Calculated properties

According to LDA, Fe2Ga2S5 [P-3m1] (+2.4% uniaxial strain along [11-20], other dimensions held) (remark: not the ground state) has an electronic DOS in a window of about ±0.2 eV centered on the Fermi energy of 0.954 states/eV per atom, a spin polarization near E_F of -67.74 % and a largest local spin magnetic moment μ_spin of 3.115 Bohr magnetons.

At the r²SCAN level, Hf3GeP2 [Immm] shows an average Bader volume of Hf of 13.6 Å^3, an average Bader volume of Ge of 24.0 Å^3 and an average Bader volume of P of 22.9 Å^3.

According to r²SCAN+D4, Sb2AsSe2 [C2/m] has a phononic thermal conductivity κ_ph parallel to the crystallographic a axis at room temperature from the BTE at the r2SCAN level of 0.74 W/(m·K), a phonon thermal conductivity along b at room temperature from r²SCAN Boltzmann transport calculations of 3.51 W/(m·K), a lattice thermal conductivity κ_L in the c direction at room temperature from the phonon BTE with the r2SCAN functional of 0.98 W/(m·K), a four-phonon (4ph) share of scattering among the phonons responsible for heat transport at room temperature from the Peierls–Boltzmann equation in r2SCAN of 14.7 %, a phonon mean free path at 50% cumulative lattice thermal conductivity at room temperature (BTE, r2SCAN) of 20.8 nm and an average lattice thermal conductivity κ_L at room temperature without isotope scattering (Boltzmann transport equation, r2SCAN) of 1.80 W/(m·K).

According to r²SCAN, DyScRu4Si2C2 [Amm2] has a bulk modulus of 199 GPa.

At the r²SCAN+rVV10 level, KMgAlSb2 [C2/m] shows an energy above the ground-state hull of 54 meV/atom, a cohesive energy of 2.90 eV per atom, a crystallographic density D_x of 3.58 g/cm^3 and a DFT+SOC formation energy of -0.486 eV per atom.

At the PBEsol level, Fe2AlGe [Fmm2] (spins alternating (010) planes) shows a crystallographic density D_x of 7.702 g/cm^3 and an average nearest-neighbor distance ⟨d_NN⟩ of 2.426 Å.

According to r²SCAN with HSE06 band edges, Er vacancy in NaErO2 [C2/c] (site 4e at 0 0.31 0.25, in the growth that favours it most) (remark: further charges may be stable) has a defect formation energy of the -3 charge state for E_F at the valence band edge of 9.30 eV.

At the LDA level, Heusler TiCo2Al [Fm-3m] (+2% uniaxial strain along [110]) shows an electronic DOS in a window of about ±0.2 eV centered on the Fermi energy of 0.755 states/eV per atom, a mean carrier speed at the Fermi energy of 2.481 10⁵ m/s, a spin polarization near E_F of 22.76 % and a largest local spin magnetic moment μ_spin of 0.398 Bohr magnetons. Measurements on unstrained TiCo2Al (Fm-3m) find an ordered moment of 0.35 μB (for Co).

According to r²SCAN with HSE06 band edges, TaSi2 on GaSb(001) (remark: this method failed a lab check: a barrier's change between two contacts on one III–V crystal; this method failed a lab check: a barrier's change between two nitrides or other such compounds on Si or Ge) has an n-type SBH of 0.45 eV and a p-type SBH of 0.09 eV.

At the r²SCAN level, La3Zn2Ga3 [Cmcm] shows a R(450 nm) of 57 %, a R(550 nm) of 58 %, a R(633 nm) of 57 % and a R(650 nm) of 56 %.

According to r²SCAN+U+rVV10, K2TlCrCl8 [P2/m] has a saturation magnetisation μ_0M_s of 0.11 T.

According to r²SCAN, HfMnGe [Pnma] has a magnetization M of 0.00 Bohr magnetons per atom.

According to HSE06, In substituting for Sn in RhSn2 [I4/mcm] (1 in 16) has a substitution energy E_sub of -0.06 eV.

At the r²SCAN level, CaRh2O4 [P4122] shows a magnetization M of 0.00 Bohr magnetons per atom.

According to PET-OMat-S (machine-learned potential), Ti3Ni2Si3Ge [Cm] (remark: without LO-TO splitting) has a maximum zone-center phonon frequency (no LO-TO splitting) of 479 cm^-1.

At the rev-vdW-DF2 level, PdSnTe4 [C2/m] shows a volume of 29.9 A^3/atom.